Q: What does sX-LDA give for Zn2HgAsI3 (#6)?
A: The calculated band gap is 1.3 eV.

Task: estimate the r2SCAN result for YAuOS (#17).
Answer: energy above hull 84 meV/atom, cohesive energy 5.49 eV/atom, density 6.54 g/cm³ and formation energy with spin-orbit coupling -2.148 eV/atom

Task: estimate the r²SCAN+rVV10 result for P63/mmc V2AlC(0001) on P-3m1 Ge2Sb2Te5(0001) (remark: this method failed a lab check: work of separation).
Answer: work of separation 1.97 J/m²

Task: estimate the r²SCAN+U result for NaAg3PbNiO6 (#149).
Answer: net moment 0.0 μB per atom

Q: What does r2SCAN give for LaAgOS (lanthanum silver oxysulfide) (#67)?
A: The volume is 20 Å³ per atom.
As measured, LaAgOS (P4/nmm) has a volume of 18.53 Å³/atom (diffraction).

Task: estimate the r²SCAN+U result for MnCr3O8 (#36).
Answer: effective density of valence states at 300 K 2.4e+20 per cm³, distance to the next valence band of its spin 0.00 eV and distance to the valence top of the other spin 1.17 eV

Task: estimate the r2SCAN result for Sc3Hf3FeBi2 (#189).
Answer: states at the Fermi level 0.37 per eV per atom

Q: What does r2SCAN give for γ-YDS (#14)?
A: The elastic constant (C46) is -31.8 GPa.

Q: What does r2SCAN give for Dy3Ir4Ge13 (#223)?
A: The states at the Fermi level is 0.34 per eV per atom.

Q: What does r²SCAN+rVV10 give for SnTe (tin monotelluride) (#62)?
A: The lattice thermal conductivity in r2SCAN with dispersion forces at 300 K in the best direction is 2.1 W/(m K).

Task: estimate the HSE06+SOC result for CB electrons in antiperovskite Sr3PN (#221).
Answer: highest power factor over relaxation time (300 K) 5.2 ×10¹⁰ W/(m K² s), highest power factor over relaxation time (600 K) 15 ×10¹⁰ W/(m K² s) and highest power factor over relaxation time (900 K) 31 ×10¹⁰ W/(m K² s)

Q: What does r²SCAN+SOC give for CB electrons in CsCl-type TiBe (remark: The undoped crystal's own electrons and holes change the coefficient by 10 μV/K or more up to 10²¹ per cm³ at 300 K, up to 10²¹ at 600 K and up to 10²¹ at 900 K, and the second set's often at heavier doping and lower temperature too. Those values, of which some even have their sign reversed, hang on the overlap, and on giving electrons and holes the same relaxation time. HSE06 gives these bands no gap)?
A: The Seebeck coefficient at 600 K (doping 1e+18 per cm³) is 29 μV/K, the Seebeck coefficient at 600 K (doping 1e+19 per cm³) is 28 μV/K, the Seebeck coefficient at 600 K (doping 1e+20 per cm³) is 27 μV/K and the Seebeck coefficient at 600 K (doping 1e+21 per cm³) is 8 μV/K.